Simulation summary

Q: What does r²SCAN+rVV10 shifted to the HSE06 gap give for CsNaZnCl4 (space group #11)?
A: The refractive index at 589 nm (along b) is 1.66, the refractive index at 589 nm (at 5° from a) is 1.67 and the refractive index at 589 nm (nearly perpendicular to the ab plane) is 1.68.

Q: What does r²SCAN shifted to the HSE06 gap give for YIn(AsO4)2 (space group #119)?
A: The refractive index at 589 nm (across c) is 1.82 and the refractive index at 589 nm (along c) is 1.93.

Task: estimate the r²SCAN shifted to the HSE06 gap result for Eu2ClF3 (space group #115).
Answer: refractive index at 589 nm (across c) 1.74 and refractive index at 589 nm (along c) 1.76

Task: estimate the r²SCAN+rVV10 shifted to the HSE06 gap result for CaPb3Br8 (space group #166).
Answer: refractive index at 589 nm (across c) 2.22 and refractive index at 589 nm (along c) 2.15

Task: estimate the r²SCAN shifted to the HSE06 gap result for 10H-silicon carbide (space group #156).
Answer: refractive index at 589 nm (across c) 2.55 and refractive index at 589 nm (along c) 2.60
As measured, SiC (6H, P63mc) has a refractive index of 2.68 (at 620 nm, along c, 293 K). As measured, SiC (phase not stated) has a refractive index of 2.68 (at 496 nm, in the basal plane).

Q: What does r²SCAN+rVV10 shifted to the HSE06 gap give for Na2PuBr5 (space group #63)?
A: The refractive index at 589 nm (along a) is 1.65, the refractive index at 589 nm (along b) is 1.67 and the refractive index at 589 nm (along c) is 1.69.

Task: estimate the r²SCAN+rVV10 shifted to the HSE06 gap result for C12H17N4O6P (space group #31).
Answer: refractive index at 589 nm (along a) 1.74, refractive index at 589 nm (along b) 1.70 and refractive index at 589 nm (along c) 1.82

Q: What does r²SCAN+rVV10 shifted to the HSE06 gap give for KTlWS4 (space group #11)?
A: The refractive index at 589 nm (nearly perpendicular to the bc plane) is 2.57, the refractive index at 589 nm (at 5° from c) is 2.63 and the refractive index at 589 nm (along b) is 2.64.

Q: What does r²SCAN shifted to the HSE06 gap give for Sr2La2MgTi3O12 (space group #1)?
A: The refractive index at 589 nm (at 27° from a) is 2.22, the refractive index at 589 nm (at 27° from c) is 2.24 and the refractive index at 589 nm (at 6° from b) is 2.24.

Q: What does r²SCAN+rVV10 shifted to the HSE06 gap give for CsTlZnCl4 (space group #11)?
A: The refractive index at 589 nm (along b) is 1.83, the refractive index at 589 nm (at 10° from c) is 1.86 and the refractive index at 589 nm (at 26° from a) is 1.87.

Task: estimate the r²SCAN+U+rVV10 shifted to the HSE06 gap result for Rb2VCl3F (space group #71).
Answer: refractive index at 589 nm (along a) 1.62, refractive index at 589 nm (along b) 1.68 and refractive index at 589 nm (along c) 1.68

Task: estimate the r²SCAN+rVV10 shifted to the HSE06 gap result for Ag2TcBr6 (space group #148).
Answer: refractive index at 589 nm (across c) 3.10 and refractive index at 589 nm (along c) 2.72

Task: estimate the r²SCAN shifted to the HSE06 gap result for Rb3AcNb2O8 (space group #164).
Answer: refractive index at 589 nm (across c) 1.77 and refractive index at 589 nm (along c) 1.83

Q: What does r²SCAN+rVV10 shifted to the HSE06 gap give for C10H26Cl2MgN6O8 (space group #2)?
A: The refractive index at 589 nm (at 32° from b) is 1.52, the refractive index at 589 nm (at 35° from c) is 1.71 and the refractive index at 589 nm (at 18° from a) is 1.84.

Task: estimate the r²SCAN+rVV10 shifted to the HSE06 gap result for Tl3PmSm2S6 (space group #12).
Answer: refractive index at 589 nm (along b) 2.76, refractive index at 589 nm (along a) 2.76 and refractive index at 589 nm (perpendicular to the ab plane) 2.82

Q: What does r²SCAN+rVV10 shifted to the HSE06 gap give for CdGeI4 (space group C2/m)?
A: The refractive index at 589 nm (nearly perpendicular to the bc plane) is 2.65, the refractive index at 589 nm (at 3° from c) is 2.75 and the refractive index at 589 nm (along b) is 2.78.

Task: estimate the r²SCAN+U shifted to the HSE06 gap result for MnTi3Sb2(PO4)6 (space group P1).
Answer: refractive index at 589 nm (nearly perpendicular to the ab plane) 1.72, refractive index at 589 nm (at 22° from a) 1.83 and refractive index at 589 nm (at 9° from b) 1.84

Q: What does r²SCAN+rVV10 shifted to the HSE06 gap give for barium trisulfide (BaS3) (space group #41)?
A: The refractive index at 589 nm (along a) is 2.26, the refractive index at 589 nm (along b) is 2.41 and the refractive index at 589 nm (along c) is 2.26.

Q: What does r²SCAN shifted to the HSE06 gap give for NaCaOF (space group #123)?
A: The refractive index at 589 nm (across c) is 1.66 and the refractive index at 589 nm (along c) is 1.57.

Task: estimate the r²SCAN shifted to the HSE06 gap result for NaMgHgF5 (space group #15).
Answer: refractive index at 589 nm (at 63° from a) 1.47, refractive index at 589 nm (at 24° from c) 1.52 and refractive index at 589 nm (along b) 1.54

Q: What does r²SCAN shifted to the HSE06 gap give for AgHg2BS4 (space group #31)?
A: The refractive index at 589 nm (along a) is 2.93, the refractive index at 589 nm (along b) is 2.93 and the refractive index at 589 nm (along c) is 3.19.

Q: What does r²SCAN+rVV10 shifted to the HSE06 gap give for C8H12N2O5 (space group #2)?
A: The refractive index at 589 nm (at 54° from b) is 1.53, the refractive index at 589 nm (at 27° from a) is 1.60 and the refractive index at 589 nm (at 37° from b) is 1.69.

Task: estimate the r²SCAN shifted to the HSE06 gap result for Ca4SiN4 (space group P21/c).
Answer: refractive index at 589 nm (at 12° from a) 2.32, refractive index at 589 nm (along b) 2.37 and refractive index at 589 nm (at 14° from c) 2.42

Task: estimate the r²SCAN shifted to the HSE06 gap result for AgPd(CO3)2 (space group #2).
Answer: refractive index at 589 nm (at 9° from c) 3.21, refractive index at 589 nm (at 44° from b) 3.65 and refractive index at 589 nm (at 17° from a) 3.99

Q: What does r²SCAN shifted to the HSE06 gap give for barium chromate (BaCrO4) (space group #14)?
A: The refractive index at 589 nm (along b) is 2.02, the refractive index at 589 nm (perpendicular to the ab plane) is 2.04 and the refractive index at 589 nm (along a) is 2.10.
As measured, BaCrO4 (hashemite, Pnma) has a refractive index of 1.96 (at 589 nm, orthorhombic).

Q: What does r²SCAN+U shifted to the HSE06 gap give for Zn2MnSiO6 (space group #4)?
A: The refractive index at 589 nm (at 23° from c) is 2.06, the refractive index at 589 nm (at 17° from a) is 2.12 and the refractive index at 589 nm (along b) is 2.20.

Task: estimate the r²SCAN+U shifted to the HSE06 gap result for La2NiTiO6 (space group #148).
Answer: refractive index at 589 nm (across c) 2.28 and refractive index at 589 nm (along c) 2.21

Task: estimate the r²SCAN+rVV10 shifted to the HSE06 gap result for CsLiOsCl6 (space group P312).
Answer: refractive index at 589 nm (across c) 1.68 and refractive index at 589 nm (along c) 1.86

Task: estimate the r²SCAN+U shifted to the HSE06 gap result for BaPbNiF6 (space group P3).
Answer: refractive index at 589 nm (across c) 1.72 and refractive index at 589 nm (along c) 1.69

Q: What does r²SCAN shifted to the HSE06 gap give for magnesium molybdate (MgMoO4) (space group #13)?
A: The refractive index at 589 nm (nearly perpendicular to the ab plane) is 2.22, the refractive index at 589 nm (along b) is 2.26 and the refractive index at 589 nm (at 7° from a) is 2.27.
In experiments on MgMoO4 (C2/m), the refractive index is 1.82 (powder, at 589 nm, least principal value, grain immersion in white light).

Task: estimate the r²SCAN+U+rVV10 shifted to the HSE06 gap result for Ti2IBr2Cl (space group Pmn21).
Answer: refractive index at 589 nm (along a) 2.14, refractive index at 589 nm (along b) 2.07 and refractive index at 589 nm (along c) 1.98

Task: estimate the r²SCAN shifted to the HSE06 gap result for CsBaCuF6 (space group #12).
Answer: refractive index at 589 nm (at 5° from c) 1.53, refractive index at 589 nm (along b) 1.62 and refractive index at 589 nm (nearly perpendicular to the bc plane) 1.62